Simulation summary

| formula | space group | case | measured | functional | remark | result |
|---|---|---|---|---|---|---|
| ordered Cs0.25Na0.75PaO3 | Im-3 | - | - | DFT-r2SCAN | - | EFG asymmetry parameter η at the Pa site 0.00; electric field gradient Vzz at O -0.35 ×10²¹ V/m²; EFG asymmetry parameter η at the O site 0.53; magnitude of e²qQ/h at the O site 0.218 MHz; highest NQR transition frequency for O 0.062 MHz |
| ordered Cs1.5Rb0.5PbSn | C2 | - | - | HSE06 with spin-orbit coupling | - | Eg^dir − Eg (HSE06+SOC) 0.17 eV |
| AlB3P2Sb2 | Cmm2 | - | - | DFT-HSE06 | doubtful | theoretical min. direct gap 0.356 eV |
| ordered Sr0.75Ca0.25S | Cmmm | - | - | r2SCAN+rVV10 | - | conduction-band effective mass 0.44 m0 |
| S12Se11Sn2W8 | P-3 | - | - | DFT-HSE06 | - | theoretical VBM–CBM gap 0.79 eV |
| BiInS3 | P21/m | - | BiInS3 (Pnma): band gap = 1.3 eV (film, 500 nm, optical absorption) | GW (G0W0 from HSE06) | - | theoretical VBM–CBM gap 2.17 eV |
| Cd5OS4 | I-4m2 | Co_Cd defect, Wyck. 4e, frac. coords [0, 0, 0.22] | - | r2SCAN with HSE06 band edges | further charges may be stable | number of unpaired electrons per defect of charge +1 4; number of unpaired electrons per defect of charge 0 3 |
| AuBaLaO3 | Cmcm | - | - | DFT-r2SCAN | - | magnitude of e²qQ/h at the La site 109 MHz; highest NQR transition frequency for La 22.6 MHz |
| BaIn2Mg2Sr2 | R-3m | - | - | DFT-r2SCAN | - | real part ε1 of the complex permittivity for 633 nm light -1.2; imaginary relative permittivity (2nk) at 633 nm 18 |
| Ba4O6Zr | R-3c | - | - | DFT-r2SCAN | - | distance to the convex hull 53 meV atom⁻¹; cohesive energy per atom 5.91 eV/atom; calculated density 6.05 g/cm³ |
| Bi2HgSn2 | P-1 | (001)-oriented surface, 23.0 Å thick layer | - | HSE12 | doubtful: it includes the strain energy of another functional's geometry | surface energy 0.41 J/m² |
| bixbyite In2O3 | Ia-3 | N on O's site next to a vacancy of O | - | DFT-HSE06 | the host may rearrange around N_O–v_O(+6); N_O–v_O(+6) may not be converged; the host may rearrange around N_O–v_O(+4) | (6+/4+) transition level above the valence band 0.46 eV; (6+/4+) transition level below the conduction band 2.14 eV |
| cubic Rb2TiF6 | Fm-3m | (110) surface, ending in 2 F over Rb2TiF2, from the bulk band edges | - | DFT-HSE06 | - | surface IP 10.34 eV |
| CdS | R3m | - | - | r2SCAN+rVV10 | - | C11 86.4 GPa; C12 55.4 GPa; C13 47.1 GPa; C33 95.4 GPa; C44 13.8 GPa; C14 -2.5 GPa |
| Sc6Ni7Al16 | Fm-3m | - | - | DFT-r2SCAN | without LO-TO splitting | top zone-centre optical mode 391 cm⁻¹ |
| Ge2Mn3 | R-3m | - | - | r2SCAN+DMFT at 600 K with a fixed double counting, paramagnetic | - | paramagnetic DMFT band gap 0.0 eV; maximum instantaneous local moment along a single axis (DMFT) 2.73 μ_B; maximum persistent local moment μ_loc (one Cartesian component, paramagnetic DMFT) 2.05 μ_B |